## BiFePtO6 (P-31c)
r2SCAN+U results
isochoric heat capacity (50 K): 26.1 J/(mol K)
isochoric heat capacity (100 K): 70.2 J/(mol K)
isochoric heat capacity (200 K): 136.8 J/(mol K)
isochoric heat capacity (298 K): 173.7 J/(mol K)
isochoric heat capacity (600 K): 208.8 J/(mol K)
isochoric heat capacity (1000 K): 218.7 J/(mol K)

## CaNi2Sb2O4Se2 (I4/mmm), +2.4% uniaxial strain along [110]
PBEsol+DMFT results
electronic heat capacity coefficient γ: 12.95 mJ/(mol K²)

## Ca2Rh4Sn3 (Cmce, orthorhombic)
r2SCAN meta-GGA results
energy above hull: 1 meV/atom
cohesive energy: 4.62 eV/atom
states at Fermi level: 0.39 per eV per atom
unenhanced Sommerfeld coefficient: 8.37 mJ/(mol K²)
density: 7.96 g/cm³
formation energy with spin-orbit coupling: -0.647 eV/atom

## amorphous Mo0.72B0.28 alloy
r2SCAN meta-GGA results
remark: a learned potential made the glass
states at Fermi level: 0.57 per eV per atom
bare Sommerfeld coefficient: 1.6 ×10⁻⁴ k_B/K per atom

## alpha-nickel molybdate (NiMoO4)
r2SCAN+U results
vibrational entropy (50 K): 5.4 J/(mol K)
vibrational entropy (100 K): 24.0 J/(mol K)
vibrational entropy (200 K): 70.8 J/(mol K)
vibrational entropy (298 K): 110.4 J/(mol K)
vibrational entropy (600 K): 198.0 J/(mol K)
vibrational entropy (1000 K): 270.0 J/(mol K)
measured: standard entropy = 29.5 cal/(mol K) (298 K)

## Mn2TiAl (P4/mmm)
r2SCAN meta-GGA results
energy above hull: 17 meV/atom
cohesive energy: 3.97 eV/atom
states at Fermi level: 0.39 per eV per atom
unenhanced Sommerfeld coefficient: 3.68 mJ/(mol K²)
density: 5.20 g/cm³

## Ta5MnFe4 (P4/mmm, tetragonal)
r2SCAN meta-GGA results
energy above hull: 38 meV/atom
cohesive energy: 6.23 eV/atom
states at Fermi level: 0.57 per eV per atom
unenhanced Sommerfeld coefficient: 13.5 mJ/(mol K²)
density: 13.74 g/cm³
formation energy with spin-orbit coupling: -0.076 eV/atom

## vanadium monocarbide (VC) (Cmcm, orthorhombic)
PBEsol+DMFT results
electronic heat capacity coefficient γ: 2.822 mJ/(mol K²)
measured: VC (Fm-3m): Sommerfeld coefficient = 3.14 mJ/(mol K²) (nearly stoichiometric composition)

## La3Ta2N6, slab model of the (101) surface, t ≈ 12 Å, outermost Ta atoms replaced with V
PBEsol+DMFT results
electronic heat capacity coefficient γ: 8.42 mJ/(mol K²)

## NbCrSi (P-62m, hexagonal)
r2SCAN meta-GGA results
isochoric heat capacity (50 K): 9.0 J/(mol K)
isochoric heat capacity (100 K): 31.5 J/(mol K)
isochoric heat capacity (200 K): 56.1 J/(mol K)
isochoric heat capacity (298 K): 65.1 J/(mol K)
isochoric heat capacity (600 K): 72.3 J/(mol K)
isochoric heat capacity (1000 K): 73.8 J/(mol K)

## Sc3Pd2Ga3 (P-62m)
r2SCAN meta-GGA results
energy above hull: 77 meV/atom
cohesive energy: 4.36 eV/atom
states at Fermi level: 0.56 per eV per atom
unenhanced Sommerfeld coefficient: 10.64 mJ/(mol K²)
density: 6.40 g/cm³

## Pb2VO4 (I4/mmm, tetragonal)
PBEsol+DMFT results
electronic heat capacity coefficient γ: 35.721 mJ/(mol K²)

## Nb2MoCr (P4/mmm)
r2SCAN meta-GGA results
energy above hull: 114 meV/atom
cohesive energy: 5.46 eV/atom
states at Fermi level: 0.79 per eV per atom
unenhanced Sommerfeld coefficient: 7.48 mJ/(mol K²)
density: 8.71 g/cm³

## CaNi3 (R-3m, rhombohedral)
r2SCAN meta-GGA results
energy above hull: 0.0 meV/atom
cohesive energy: 4.13 eV/atom
states at Fermi level: 0.69 per eV per atom
unenhanced Sommerfeld coefficient: 6.48 mJ/(mol K²)
density: 6.33 g/cm³
measured: Sommerfeld coefficient = 36.28 mJ/(mol K²) (with spin fluctuations fitted by a separate term, at a low temperature, by heat-pulse relaxation calorimetry, on a single crystal)

## Y5Al2Te (I4/mcm, tetragonal)
r2SCAN meta-GGA results
energy above hull: 44 meV/atom
cohesive energy: 4.38 eV/atom
states at Fermi level: 0.86 per eV per atom
unenhanced Sommerfeld coefficient: 16.16 mJ/(mol K²)
density: 4.77 g/cm³
formation energy with spin-orbit coupling: -0.620 eV/atom

## Co2Sb3 (R-3c, rhombohedral)
PBEsol+DMFT results
electronic heat capacity coefficient γ: 14.265 mJ/(mol K²)

## Sr2Hf3O8 (C2/m, monoclinic)
r2SCAN meta-GGA results
vibrational entropy (50 K): 23 J/(mol K)
vibrational entropy (100 K): 79 J/(mol K)
vibrational entropy (200 K): 191 J/(mol K)
vibrational entropy (298 K): 285 J/(mol K)
vibrational entropy (600 K): 484 J/(mol K)
vibrational entropy (1000 K): 642 J/(mol K)

## VMo (Pm-3m, cubic)
PET-OMAD-S (machine-learned potential) results
mean linear thermal expansion coefficient at 300 K: 6.925 10⁻⁶/K
mean Grüneisen parameter at 300 K: 1.649
heat capacity at constant pressure at 300 K: 46.14 J/(mol K)
entropy at 298.15 K: 54.48 J/(mol K)

## Hf2Pd9Ag (P4/mmm)
r2SCAN meta-GGA results
energy above hull: 4 meV/atom
cohesive energy: 5.00 eV/atom
states at Fermi level: 0.39 per eV per atom
unenhanced Sommerfeld coefficient: 11.0 mJ/(mol K²)
density: 12.52 g/cm³
formation energy with spin-orbit coupling: -0.626 eV/atom

## ScVSi (P4/nmm, tetragonal)
r2SCAN meta-GGA results
energy above hull: 2 meV/atom
cohesive energy: 5.14 eV/atom
states at Fermi level: 0.50 per eV per atom
unenhanced Sommerfeld coefficient: 3.54 mJ/(mol K²)
density: 4.14 g/cm³

## MgZrAl (P-62m, hexagonal)
r2SCAN meta-GGA results
energy above hull: 113 meV/atom
cohesive energy: 3.91 eV/atom
states at Fermi level: 0.58 per eV per atom
unenhanced Sommerfeld coefficient: 4.14 mJ/(mol K²)
density: 3.97 g/cm³

## TaNi2Al (Fm-3m, cubic), under biaxial strain of -0.5% in the (001) plane
PBEsol+DMFT results
electronic heat capacity coefficient γ: 5.488 mJ/(mol K²)
measured: unstrained TaNi2Al (Heusler, Fm-3m): Sommerfeld coefficient = 10.008 mJ/(mol K²)

## VRu2Ir (P1, triclinic)
r2SCAN meta-GGA results
energy above hull: 6 meV/atom
cohesive energy: 6.41 eV/atom
states at Fermi level: 0.66 per eV per atom
unenhanced Sommerfeld coefficient: 6.20 mJ/(mol K²)
density: 13.64 g/cm³
formation energy with spin-orbit coupling: -0.311 eV/atom

## a-Si0.75Na0.25O1.63
r2SCAN+rVV10 results
remark: a learned potential made the glass
vibrational entropy at 300 K: 1.96 k_B per atom
zero-point energy: 95.9 meV/atom

## CsTa(PO4)2 (C2/m, monoclinic)
r2SCAN+rVV10, harmonic, at constant volume results
harmonic heat capacity at 298 K by r2SCAN: 202 J/(mol K)

## Ti3Te4 (C2/m)
r2SCAN+rVV10 results
energy above hull: 0.0 meV/atom
cohesive energy: 4.41 eV/atom
states at Fermi level: 0.55 per eV per atom
unenhanced Sommerfeld coefficient: 9.03 mJ/(mol K²)
density: 6.30 g/cm³
formation energy with spin-orbit coupling: -0.867 eV/atom

## DyPdGe (Imm2, orthorhombic)
r2SCAN meta-GGA results
energy above hull: 0.0 meV/atom
states at Fermi level: 0.36 per eV per atom
unenhanced Sommerfeld coefficient: 2.58 mJ/(mol K²)
density: 9.80 g/cm³

## amorphous Fe55Si45
r2SCAN meta-GGA results
remark: a learned potential made the glass; some cells are partly ordered
vibrational entropy at 300 K: 3.02 k_B per atom
zero-point energy: 46.3 meV/atom

## Ag2GaTeSe4 (P1, triclinic)
r2SCAN+rVV10 results
energy above hull: 112 meV/atom
cohesive energy: 3.01 eV/atom
states at Fermi level: 0.39 per eV per atom
unenhanced Sommerfeld coefficient: 7.36 mJ/(mol K²)
density: 5.89 g/cm³
formation energy with spin-orbit coupling: -0.177 eV/atom

## Sn4Bi (P2_1/c, monoclinic)
r2SCAN+rVV10 results
energy above hull: 129 meV/atom
cohesive energy: 3.15 eV/atom
states at Fermi level: 0.48 per eV per atom
unenhanced Sommerfeld coefficient: 5.70 mJ/(mol K²)
density: 7.93 g/cm³
formation energy with spin-orbit coupling: 0.134 eV/atom

## In6AsO12 (R-3, rhombohedral)
r2SCAN meta-GGA results
energy above hull: 85 meV/atom
cohesive energy: 4.34 eV/atom
states at Fermi level: 0.47 per eV per atom
unenhanced Sommerfeld coefficient: 21.3 mJ/(mol K²)
density: 6.99 g/cm³

## Rh4Ni5 (I4/mmm, tetragonal), (100) face, 7.7 Å thick film
PBEsol+DMFT results
electronic heat capacity coefficient γ: 106.29 mJ/(mol K²)